Calculated properties

r2SCAN predicts that YBe2F7 in C2/m has a theoretical least direct gap of 8.38 eV. rev-vdW-DF2 predicts that AcOBr in P4/nmm has a density of 7.76 g/cm³ and an energy above competing phases of -197 meV/atom. Measurements on AcOBr (P4/nmm) find a density of 7.89 g/cm³ (PbFCl type, X-ray density from lattice constants, X-ray diffraction). r2SCAN+rVV10 gives Cs2TeO3 in No. 150 a lowest optical vibration at Γ of 48 cm⁻¹ and a highest vibration at Γ, with the longitudinal shift of 768 cm⁻¹. isotropic Eliashberg theory in PBEsol gives BaAg in Pm-3m a superconducting temperature by isotropic Eliashberg theory of 0.9 K. isotropic Eliashberg theory in PBEsol gives RaBaPb2 in Amm2 a superconducting temperature by isotropic Eliashberg theory of 0.0 K. PBEsol gives GaAlN2 in R3m a transverse speed of sound in a polycrystal of 4.853 km/s and an elastic Debye temperature of 723.6 K. r2SCAN+rVV10 predicts that Ag2BeCl6 in No. 5 has a volume of 21.7 Å³/atom. PBE+U predicts that NiO/MgO/MgO/Ag(100) under 2% compressive strain has a work function of 3.65 eV, an ordering energy of 74.0 meV and a work of separation of 0.339 J/m². PBEsol+DMFT at 600 K predicts that MnTcBr6 in No. 149 (double counting: following, kelvin: 600) has a magnetic ions' share of the states at the poorer edge of that gap of 26 %. LDA gives a two-dimensional crystal of SnSb2Te4 a theoretical band gap of 0.60 eV. MEAM (force field) gives hexagonal close-packed Y a shear modulus (Hill average) of 23.10 GPa, a Young's modulus (Hill average) of 59.16 GPa, an elastic constant C11 of 77.99 GPa, an elastic constant C12 of 30.08 GPa, an elastic constant C13 of 28.27 GPa and an elastic constant C33 of 75.38 GPa. When it is measured, the shear modulus is 25.6 GPa (CRC handbook value), the Young's modulus is 63.5 GPa (hexagonal), the C11 is 79.51 GPa (α, hcp, single crystal, 300 K, adiabatic), the C12 is 28.5 GPa (single crystal, 300 K), the C13 is 21 GPa (hcp, single crystal, 350 K) and the C33 is 76.9 GPa (hcp, single crystal, 300 K). r2SCAN gives LiAc2TaO6 in No. 12 a net moment of 0.00 μB/atom. LDA predicts that KLaTe2 in R-3m has a hole mass (harmonic mean over directions) of 0.445 m_e. PBE predicts that ScCu4Zn in No. 216 (wavelength: 633, thickness: 10) has a least plasma energy over polarisations of 4.50 eV, a reflectance at 633 nm of 67 %, a plasmonic quality −ε1/ε2 at 633 nm of 0.55, a lightness L* of 83, a redness a* of 3 and a yellowness b* of 6. HSE06 predicts that Li4TeCl2 in No. 70 has a theoretical least direct gap of 4.52 eV. LDA predicts that cubic SrF2 in No. 225 has a theoretical band gap of 6.92 eV.